Calculations on ZrCuGa (P63/mmc, #194) with OFR2 yield an energy of formation of -0.5 eV per atom.

Calculations on KSn2VCl8 (P-1) with r2SCAN+U+rVV10 yield a field gradient Vzz (K) of -1.95 ×10²¹ V/m², a field gradient's asymmetry (K) of 0.28, a quadrupole coupling size (K) of 2.84 MHz, a highest NQR line (K) of 1.44 MHz, a field gradient Vzz (Sn) of -8.91 ×10²¹ V/m² and a field gradient's asymmetry (Sn) of 0.39.

With r2SCAN, we obtain for Sr3RhTi2O9 (P4/mmm, #123) an interband ε2 (0.5 eV) of 0.14, an interband ε2 (0.75 eV) of 0.04, an interband ε2 (1 eV) of 0.10, an interband ε2 (1.25 eV) of 1.0, an interband ε2 (1.5 eV) of 1.2 and an interband ε2 (2 eV) of 2.1.

With vdW-DF3-opt1, we obtain for Zn3S2Te (R3m, #160) an energy of formation of -0.7 eV per atom.

With r2SCAN, we obtain for LaIrO3 (Pnma) (at 300 K) a median free path (heat carriers) of 26 nm, a median speed (heat carriers) of 2.5 km/s and a median lifetime (heat carriers) of 8.7 ps.

Calculations on K2NiF4-type Rb2MgF4 (I4/mmm) with r2SCAN yield a volume of 16 Å³ per atom.

With r2SCAN, we obtain for gittinsite (CaZrSi2O7) an energy of formation of -3.3 eV per atom.

With r2SCAN, we obtain for Zn3MoN4 (Pmn21) (at 300 K) a lattice thermal conductivity within one 100 nm grain (a) of 11 W/(m K), a lattice thermal conductivity within one 100 nm grain (b) of 10 W/(m K) and a lattice thermal conductivity within one 100 nm grain (c) of 13 W/(m K).

With r2SCAN+rVV10 with HSE06 band edges, we obtain for Br_Te in Al2Te5 (C2/m, #12) (Wyckoff position 4i (0.41, 0, 0.12), at the chemical potential limit that most favours the defect) (remark: further charges may be stable) a formation energy with Fermi level at valence band top (charge +1) of -0.13 eV and a formation energy with Fermi level at valence band top (charge -1) of 1.94 eV.

Calculations on orthorhombic RuB2 with r2SCAN (remark: without LO-TO splitting) yield a top optical phonon of 829 cm⁻¹.

Calculations on Mg3Ta2O8 (C2/c, #15) (temperature: 600 K) with r2SCAN yield a lattice thermal conductivity within one 100 nm grain (a) of 2.5 W/(m K), a lattice thermal conductivity within one 100 nm grain (b) of 2.4 W/(m K) and a lattice thermal conductivity within one 100 nm grain (c) of 2.3 W/(m K).

Calculations on IrPt4 (I4/m, #87) with PBEsol (remark: without LO-TO splitting) yield a top optical phonon of 180 cm⁻¹.

With PBEsol, we obtain for AlTaO4 (C2/m, #12) a bulk modulus of 193 GPa.

Calculations on Nb2Mo4Si5 (Ibam, #72) with r2SCAN yield a volume of 15 Å³ per atom.

Calculations on fcc YH2 with vdW-DF3-opt2 yield a volume of 12 Å³ per atom. When it is measured, the volume is 12.02 Å³/atom (diffraction).

With r2SCAN+rVV10, we obtain for C13H23BN2 (P21, #4) an electron density of states mass of 5.1 m_e, an effective density of conduction states at 300 K of 2.9e+20 per cm³, a distance to the next conduction band of 0.13 eV, a hole mass of 13 m_e, a hole density of states mass of 8.7 m_e and an effective density of valence states at 300 K of 6.4e+20 per cm³.